crystal & space group & case & method & result & expt. \\
\hline
Y3Fe2Ga9 & #71 & - & DFT-r2SCAN & formation energy -0.50 eV/atom & - \\
Cr5Ge3C & #193 & under uniaxial strain of -2.4% in the [0001] direction & DFT-PBEsol & density of states within about 0.4 eV of the Fermi level 0.968 states/eV per atom; spin polarisation near the Fermi level -3.69 %; largest spin moment on one atom 0.727 μB; energy relative to the unstrained cell 5.922 meV/atom; uniaxial stress, positive in tension -6.133 GPa & - \\
CaIrIn & #189 & - & DFT-r2SCAN & quadrupole coupling size (In) 46.1 MHz; highest NQR line (In) 7.63 MHz & - \\
La5V2O12 & #5 & - & r2SCAN+DMFT at 600 K with no U on the anions, paramagnetic, at long wavelengths & long-wave refractive index by DMFT 2.217 & - \\
CdCrF6 & #148 & - & DFT-PBEsol & volume 13.6 Å³/atom & volume = 13.42 Å³/atom (diffraction) \\
HgHBr & #1 & at the lattice parameters of HgHI & r2SCAN+D3(BJ) & calculated smallest direct gap 2.116 eV & - \\
CeTl2Sn & #123 & - & DFT-r2SCAN & interband ε2 (3 eV) 11; interband ε2 (5 eV) 5.9 & - \\
Sr2SnGe2 & #65 & - & DFT-r2SCAN & mean Bader charge (Sr) 1.35 e; mean Bader charge (Sn) -0.90 e; mean Bader charge (Ge) -0.89 e & - \\
Mn2Ru & #194 & - & DFT-r2SCAN & states at the Fermi level 0.79 per eV per atom & - \\
YCu3Al2 & #65 & - & BEEF-vdW & formation energy -0.41 eV/atom & - \\
Sr2Ir3PdAs4 & #115 & - & DFT-r2SCAN & shear modulus 39.1 GPa; Young's modulus 106 GPa; Poisson ratio 0.36; density 10.1 g/cm³; hydrostatic bulk modulus 127 GPa; universal anisotropy index 1.1 & - \\
SrCa2LaIr & #123 & - & DFT-r2SCAN & formation energy -0.33 eV/atom & - \\